DFT results

compound & symmetry & case & functional & remark & result & lab value \\
\hline
Ag3Sn(001)/TeO3(10-11) & - & - & r2SCAN+rVV10 & this method failed a lab check: work of separation & separation work 2.21 J/m² & - \\
Hf4ZnC2Bi & P-6m2 & - & r2SCAN meta-GGA & - & 6s-projected electron count per Bi site in the occupied bands 1.7; barycentre of the filled part of the Bi 6s band referenced to the Fermi energy -12.00 eV; 6p-projected electron count per Bi site in the occupied bands 3.4; barycentre of the filled part of the Bi 6p band referenced to the Fermi energy -4.06 eV & - \\
MnB2 & P6/mmm & - & rVV10+SOC & - & N(E) within ~0.4 eV of EF 0.285 states/eV per atom; largest single-site spin moment (m_max) 2.114 Bohr magnetons; largest orbital moment magnitude on any atom 0.007 Bohr magnetons & ordered moment 2.6 μB (for Mn, 77 K) \\
Na3InAs2 & P2_1/c & - & r2SCAN meta-GGA & - & cell volume per atom 24 Å^3/atom & volume 23.91 Å³/atom (diffraction) \\
SrMg3TiN4 & I41/a & Al on Mg's site, site 16f at 0.02 0.41 0.06 & r2SCAN with HSE06 band edges & - & (+/0) thermodynamic transition level above the valence band edge 3.18 eV; (+/0) thermodynamic transition level below the conduction band edge 0.41 eV; (0/−) thermodynamic transition level above the valence band edge 3.50 eV; (0/−) thermodynamic transition level below the conduction band edge 0.09 eV & - \\
Ca4Be3(SeO4)F12 & P-4m2 & - & HSE06 hybrid DFT & - & computed band gap Eg 7.4 eV & - \\
CdAl2O4 & P-42m & - & HSE06 hybrid DFT & - & computed band gap Eg 4.1 eV & - \\
RaHCl & P4/nmm & - & r2SCAN+rVV10 & - & Vzz(Ra) 1.02 ×10²¹ V/m²; Ra quadrupolar asymmetry parameter ηQ 0.00; Vzz(H) 0.00 ×10²¹ V/m²; Vzz(Cl) -0.85 ×10²¹ V/m²; Cl quadrupolar asymmetry parameter ηQ 0.00; absolute value of eQV_zz/h at the chlorine nucleus 1.69 MHz & - \\
ScZrZn6 & Amm2 & - & r2SCAN meta-GGA & - & bare Drude plasma energy 3.99 eV; lowest principal unscreened plasma frequency 3.87 eV; lowest-energy plasmon 14.50 eV; plasmonic quality factor −ε1/ε2 at 633 nm 0.17; solar absorptivity of the opaque material 39 %; visible light transmission (VLT) through a 10 nm film 30 % & - \\
CrOF & Cmcm & - & r2SCAN+U+rVV10 & - & Curie point Tc 75 K; T_MFA 138 K; Curie–Weiss θ 138 K; magnon band width 39 meV & - \\
hexagonal MoSi2 & - & +1.6% (10-10) biaxial strain & WC & doubtful: the gap is so narrow that the bands may be crossed or inverted & computed minimum direct band gap 0.543 eV & - \\
SiO2 & Cc & - & MACE-MPA-0 (machine-learned potential) & - & cell volume per atom 16 Å^3/atom & volume 14.65 Å³/atom (diffraction) \\